First-principles data

Crystal	Symmetry	Case	measured	Functional	Remark	Result
Al2SrO4	No. 4	-	a = 8.447, b = 8.816, c = 5.163 Å (diffraction, on the paper's own axes)	DFT-r2SCAN	-	cell parameter a 5.164 Å; cell length b 8.809 Å; unit-cell parameter c 8.445 Å; ρ 3.561 g/cm3; mean nearest-neighbor separation 1.860 Å; interaxial angle β in the conventional cell 93.50 deg
PtPdHfSc	No. 216	-	-	DFT-r2SCAN	-	reflectance trough wavelength 440 nm; reflectance at the dip 16 %
Cr6AlGe	Pm-3	-	-	DFT (LDA)	-	density of states within about 0.2 eV of the Fermi energy 0.725 states/eV per atom
Al2MgY3	No. 123	-	-	DFT-r2SCAN	-	Re εr at 633 nm wavelength -2.9; imaginary part of the dielectric function at 633 nm 25
Al3LaCaO7	No. 35	-	-	DFT-r2SCAN	signs depend on the cell's orientation	linear electrooptic coefficient r51 (ionic term) -0.42 pm/V; linear electrooptic coefficient r42 (ionic term) 0.28 pm/V; linear electrooptic coefficient r23 (ionic term) 0.10 pm/V; linear electrooptic coefficient r33 (ionic term) 0.11 pm/V; linear electrooptic coefficient r13 (ionic term) 0.01 pm/V
ordered Ta5Mo0.5W0.5	No. 12	+1.5% biaxial strain in the (001) plane, other dimensions held	-	DFT-HSE06	-	density of states within about 0.4 eV of the Fermi energy 0.911 states/eV per atom; E_strain 10.78 meV per atom; mean in-plane stress σ∥ (positive = tensile) 6.265 GPa
alpha-TiNI	Pmmn	-	-	r2SCAN+rVV10	-	titanium 3d occupation number per atom 2.2; VBM-referenced center of mass of the occupied Ti 3d partial DOS -3.71 eV; nitrogen 2p occupation number per atom 4.1; VBM-referenced center of mass of the occupied N 2p partial DOS -3.85 eV; iodine 5p occupation number per atom 5.2; VBM-referenced center of mass of the occupied I 5p partial DOS -2.47 eV
CsAg3S2	C2/m	electrons	-	r2SCAN + spin-orbit coupling	The undoped crystal's own electrons and holes change the coefficient by 10 μV/K or more up to 10¹⁸ per cm³ at 900 K, and the second set's often at heavier doping and lower temperature too. Those values hang on the gap, and on giving electrons and holes the same relaxation time. r2SCAN usually makes a gap too narrow. HSE06 gives these bands a gap of 1.31 eV	Seebeck coefficient α for a doping density of 1e+18/cm³ at 300 K -328 uV/K; Seebeck coefficient α for a doping density of 1e+19/cm³ at 300 K -149 uV/K; Seebeck coefficient α for a doping density of 1e+20/cm³ at 300 K -45 uV/K